{"compound": "Rh-Ir-Zn compound Rh4IrZn5", "space_group": "P4/mmm", "method": "r2SCAN meta-GGA", "energy of formation [eV/atom]": -0.38}
{"compound": "Ti6BBi2", "space_group": "P-62m", "method": "r2SCAN meta-GGA", "colour CIELAB (L*)": 73, "colour CIELAB (a*)": 8, "colour CIELAB (b*)": -3, "colour CIELAB (C*)": 9}
{"compound": "LaMnNP", "space_group": "P4/nmm", "system": "-1.5% biaxial strain in the (001) plane", "method": "r2SCAN meta-GGA", "density of states within about 0.2 eV of the Fermi level [states/eV per atom]": 0.131, "spin polarisation near the Fermi level [%]": 25.65, "largest spin moment on one atom [μB]": 1.970, "orbital moment of the most magnetic element [μB]": 0.011, "energy relative to the unstrained cell [meV/atom]": 7.427, "mean in-plane stress, positive in tension [GPa]": -5.460}
{"compound": "CoGa7Al24N32 (cobalt gallium aluminum nitride)", "space_group": "Cm", "method": "r2SCAN meta-GGA", "density [g/cm³]": 4.00, "energy above competing phases [meV/atom]": 27, "cohesive energy [eV/atom]": 5.46}
{"compound": "RbNa2BO3", "space_group": "Pmmn", "system": "Na vacancy, in the growth that favours it most", "method": "r²SCAN with HSE06 band edges", "remark": "further charges may be stable", "formation energy with Fermi level in mid gap [eV]": -0.20}
{"compound": "Hf-Mn-Co compound Hf6MnCo5", "space_group": "Cmmm", "method": "r2SCAN meta-GGA", "electrons per atom (filled shells, Hf 5d)": 3.2, "band centre from the Fermi level (filled shells, Hf 5d) [eV]": -2.47, "electrons per atom (filled shells, Mn 3d)": 6.0, "band centre from the Fermi level (filled shells, Mn 3d) [eV]": -1.20, "electrons per atom (filled shells, Co 3d)": 7.8, "band centre from the Fermi level (filled shells, Co 3d) [eV]": -2.37}
{"compound": "Sc-Co-Al compound Sc6Co5Al", "space_group": "Immm", "method": "r²SCAN+SOC", "spin magnetisation [T]": 0.15}
{"compound": "Y-Ta-Ir compound YTaIr", "space_group": "Imma", "method": "r2SCAN meta-GGA", "interband ε2 (0.5 eV)": 40, "interband ε2 (0.75 eV)": 37, "interband ε2 (1 eV)": 31, "interband ε2 (1.25 eV)": 29, "interband ε2 (1.5 eV)": 27, "interband ε2 (2 eV)": 22}
{"compound": "NaAgC2 (sodium silver carbide)", "space_group": "P4/mmm", "method": "PET-OMAD-S (machine-learned potential)", "shear modulus (Hill average) [GPa]": 19.70, "Young's modulus (Hill average) [GPa]": 50.92, "elastic constant C11 [GPa]": 41.31, "elastic constant C12 [GPa]": 12.36, "elastic constant C13 [GPa]": 1.44, "elastic constant C33 [GPa]": 395.4}
{"compound": "C14H12N2O3", "space_group": "P-1", "method": "r²SCAN+rVV10", "nearest neighbours (H–N) [Å]": 1.03, "nearest neighbours (C–H) [Å]": 1.08, "nearest neighbours (C–O) [Å]": 1.22, "nearest neighbours (C–N) [Å]": 1.34, "nearest neighbours (C–C) [Å]": 1.38}
{"compound": "ScTi3Sb4 (scandium titanium antimonide)", "space_group": "C2/m", "method": "r²SCAN+rVV10", "calculated band gap [eV]": 0.00}
{"compound": "Ca2CdSbP", "space_group": "Cmc21", "method": "r²SCAN+rVV10", "volume [Å³/atom]": 25.9}
{"compound": "V3Cr5Ag2", "space_group": "P4/mmm", "method": "r2SCAN meta-GGA", "volume [Å³/atom]": 14.4}
{"compound": "Ra(100) [Im-3m] on a CaMoO4(001) [I41/a] substrate", "method": "r²SCAN+rVV10", "shortest distance across [Å]": 2.70, "interface dipole [eV]": -1.66}
{"compound": "C17H16N4S", "space_group": "P-1", "method": "r²SCAN+rVV10", "electrons per atom (filled shells, C 2p)": 2.7, "band centre from the valence band top (filled shells, C 2p) [eV]": -5.09, "electrons per atom (filled shells, H 1s)": 0.7, "band centre from the valence band top (filled shells, H 1s) [eV]": -5.91, "electrons per atom (filled shells, N 2p)": 3.4, "band centre from the valence band top (filled shells, N 2p) [eV]": -4.92}
{"compound": "WMoTe2Se2", "space_group": "P-6m2", "method": "r²SCAN+rVV10 shifted to the HSE06 gap", "calculated onset above band gap [eV]": 0.55, "onset of direct absorption at 10 per μm [eV]": 1.72, "direct absorption at 589 nm [per μm]": 26, "efficiency of an ideal solar cell 0.5 μm thick by direct absorption [%]": 19.4}
{"compound": "CaIrO3F", "space_group": "Pca21", "method": "r2SCAN meta-GGA", "calculated least direct gap [eV]": 0.63}
{"compound": "W-Ni compound WNi3", "space_group": "Pm-3n", "method": "MS1", "density of states within about 0.2 eV of the Fermi level [states/eV per atom]": 0.271}
{"compound": "Y-Pt-Al compound YPt5Al2", "space_group": "I4/mmm", "method": "r2SCAN meta-GGA", "percent change of axes for 1 percent of volume (a)": 0.32, "percent change of axes for 1 percent of volume (c)": 0.36}
{"compound": "K2Al2O3F2", "space_group": "C2/m", "system": "conduction electrons", "method": "HSE06+SOC", "Seebeck coefficient at 300 K (doping 1e+18 per cm³) [μV/K]": -404, "Seebeck coefficient at 300 K (doping 1e+19 per cm³) [μV/K]": -213, "Seebeck coefficient at 300 K (doping 1e+20 per cm³) [μV/K]": -68}
{"compound": "Ba10Gd4YCu15O35(010)", "space_group": "Pmmm", "method": "r2SCAN meta-GGA", "surface energy [J/m2]": 0.79}
{"compound": "C15b YMgNi4(311)", "system": "a half layer of Ni termination above Mg", "method": "r2SCAN meta-GGA", "work function [eV]": 4.01}
{"compound": "Li2BeTe2 (lithium beryllium telluride)", "space_group": "I-42d", "method": "r2SCAN meta-GGA", "volume [Å³/atom]": 21.7}
{"compound": "CuCrSnS4 (copper chromium tin sulfide)", "space_group": "Imma", "method": "r²SCAN+SOC", "magnetic anisotropy constant [MJ/m³]": 0.044, "magnetic anisotropy energy [meV per magnetic atom]": 0.036}
{"compound": "Zr3GeO8", "space_group": "I-42m", "system": "at 600 K", "method": "r2SCAN meta-GGA", "lattice thermal conductivity [W/(m K)]": 2.6, "isotopically pure lattice thermal conductivity [W/(m K)]": 2.7, "lattice thermal conductivity in 100 nm grains [W/(m K)]": 2.5, "lattice thermal diffusivity [mm²/s]": 0.77, "isochoric heat capacity [MJ/(m³ K)]": 3.45, "heat capacity weighted anharmonic linewidth percent of frequency": 4.9}
{"compound": "Ca-Mg-In compound CaMgIn", "space_group": "P4/nmm", "method": "r2SCAN meta-GGA", "states at the Fermi level per eV per atom of its element (Ca 3d)": 0.37, "states at the Fermi level per eV per atom of its element (In 5s)": 0.016, "states at the Fermi level per eV per atom of its element (In 5p)": 0.97}
{"compound": "Sc-Hf-Zr-In compound ScHfZrIn", "space_group": "P4/nmm", "method": "r2SCAN meta-GGA", "field gradient Vzz (Sc) [×10²¹ V/m²]": -1.52, "field gradient's asymmetry (Sc)": 0.01, "quadrupole coupling size (Sc) [MHz]": 8.09, "highest NQR line (Sc) [MHz]": 1.73, "field gradient Vzz (Hf) [×10²¹ V/m²]": 1.73, "field gradient's asymmetry (Hf)": 0.43}
{"compound": "Mg14FeCrO16 (magnesium iron chromium oxide)", "space_group": "Pmmm", "method": "r²SCAN+U", "hole mass (along a) [m_e]": 4.7, "hole mass (along c) [m_e]": 9.9}
{"compound": "Cs4CaNi3F12 (cesium calcium nickel fluoride)", "space_group": "R-3m", "method": "r²SCAN+U", "electron mass (in the ab plane) [m_e]": 39}
{"compound": "LaRh5As2 (lanthanum rhodium arsenide)", "space_group": "Immm", "method": "r2SCAN meta-GGA", "interband ε2 (0.5 eV)": 40, "interband ε2 (0.75 eV)": 38, "interband ε2 (1 eV)": 39, "interband ε2 (1.25 eV)": 40, "interband ε2 (1.5 eV)": 33, "interband ε2 (2 eV)": 23}
{"compound": "Zn2SeTe", "space_group": "P3m1", "lab value": "ZnSe0.5Te0.5 (alloy, F-43m): band gap 2.3 eV", "method": "r²SCAN50", "calculated band gap [eV]": 3.90}
{"compound": "scheelite yttrium orthoniobate", "system": "+0.8% biaxial strain in the (001) plane", "lab value": "unstrained YNbO4 (C2/c): volume 12.22 Å³/atom (diffraction)", "method": "PET-OMAD-S (machine-learned potential)", "volume [Å³/atom]": 12.3}